First-principles data

At the HSE06 level, LuAlCO (P3m1) shows a theoretical band gap of 2.15 eV.
At the HSE06 level, FO6P2Y (Cmcm) shows a theoretical band gap of 7.34 eV.
According to HSE06, BeS2Zn (P-4m2) (-1.2% [001] uniaxial strain) has a theoretical band gap of 4.12 eV.
According to vdW-DF-cx, TaN (P-62m) has a theoretical band gap of 0.00 eV. Experimentally, it has a band gap of 0 eV (ε, hexagonal, a metal, no gap).
According to r²SCAN, CsCl (cesium chloride) (Fm-3m) (using the RbCl cell parameters) has a theoretical band gap of 5.50 eV. In the lab, unstrained CsCl (CsCl type, Pm-3m) shows a band gap of 8.3 eV (mostly low-temperature values).
At the DD-r2SCANH with spin-orbit coupling level, BaTaNbO6 (Pc) shows a theoretical band gap of 4.97 eV.
At the r²SCAN level, CaPPt5 (P4/mmm) shows a theoretical band gap of 0.00 eV.
At the G0W0 with spin-orbit coupling level, CsAsH2 (Cmcm) shows a theoretical band gap of 3.27 eV.
According to r2SCAN+rVV10, Ba2O6TaTl (I4/m) has a theoretical band gap of 2.87 eV.
According to HSE06, Hg3I2Te2 (I213) has a theoretical band gap of 2.42 eV. When Hg3I2Te2 (C2/c) is measured, the band gap is 1.93 eV (direct).
According to HSEsol, Cl2CsTl (Fm-3m) has a theoretical band gap of 4.74 eV.
According to HSE06@PBE, ordered In0.5Al0.5P0.5As0.5 (Pmm2) has a theoretical band gap of 1.78 eV.
According to PW91, the (0001) surface of W4Mo (R-3m) (4.6 Å film) has a theoretical band gap of 0.00 eV.
At the r²SCAN level, CdInLiO3 (C2/m) shows a theoretical band gap of 1.69 eV.
According to PBEsol, chalcopyrite lithium gallium telluride (I-42d) (0.5 GPa) has a theoretical band gap of 1.66 eV. Experimentally, LiGaTe2 (chalcopyrite, I-42d) at ambient pressure has a band gap of 2.31 eV.
At the GW (G₀W₀@r2SCAN) level, BeTe4Zn3 (P-43m) (start: r²SCAN) shows a theoretical band gap of 3.15 eV.
According to PBE, hcp Mg (P63/mmc) (-1.5% biaxial strain in the (0001) plane) has a theoretical band gap of 0.00 eV. When unstrained Mg (P63/mmc) is measured, the band gap is 0 eV (a metal, no gap).
According to an optimally tuned hybrid with spin-orbit coupling, Ca2Li2O4Sr (R-3m) has a theoretical band gap of 6.37 eV.
At the PW91 level, layered LiRhO2 (R-3m) (+1.6% uniaxial strain along [11-20]) shows a theoretical band gap of 1.26 eV.
At the HSE06@PBE level, HgNa2O2 (I4/mmm) (biaxially strained by -1.5% in the (001) plane) shows a theoretical band gap of 3.07 eV.
According to BLYP, α-aluminum fluoride (R-3c) (biaxially strained by +1.5% in the (0001) plane) (remark: doubtful) has a theoretical band gap of 7.14 eV. In experiments on unstrained AlF3 (R-3c), the band gap is 11.0 eV (approximate value).
At the HSE06 level, Ga2AlN3 (I-4m2) (-1% biaxial strain in the (001) plane) shows a theoretical band gap of 3.81 eV. In the lab, Ga2AlN3 (alloy, P63mc) shows a band gap of 4.09 eV (film, photoluminescence peak).
At the PBE+D2 level, cubic boron arsenide (F-43m) (biaxially strained by -1.2% in the (111) plane) shows a theoretical band gap of 1.13 eV. As measured, unstrained BAs (zincblende, F-43m) has a band gap of 1.82 eV.
According to r²SCAN, the (010) surface of Ge5STe4 (Cm) (4.1 Å film) has a theoretical band gap of 0.65 eV.
According to an optimally tuned hybrid with spin-orbit coupling, Br6Tl3Y (P21/c) has a theoretical band gap of 4.93 eV.
According to HSE06, BIO3Sn2 (P321) has a theoretical band gap of 2.88 eV.
At the HSE06@PBE level, γ-magnesium orthosilicate shows a theoretical band gap of 6.95 eV. When Mg2SiO4 (forsterite, Pnma) is measured, the band gap is 8.4 eV (single crystal).
At the LDA (VWN) level, FeCoPd (Imm2) shows a theoretical band gap of 0.00 eV.
At the HSE06 level, rutile tin dioxide (rutile-type starting structure) shows a theoretical band gap of 2.69 eV. Experimentally, it has a band gap of 3.6 eV (tetragonal).
At the r²SCAN level, Ca3Pt2 (R-3) shows a theoretical band gap of 0.00 eV.
According to LDA, LiZrNbCu (Pmm2) has a theoretical band gap of 0.00 eV.
At the an optimally tuned hybrid with spin-orbit coupling level, C2MgO6Sr (R-3) shows a theoretical band gap of 9.31 eV.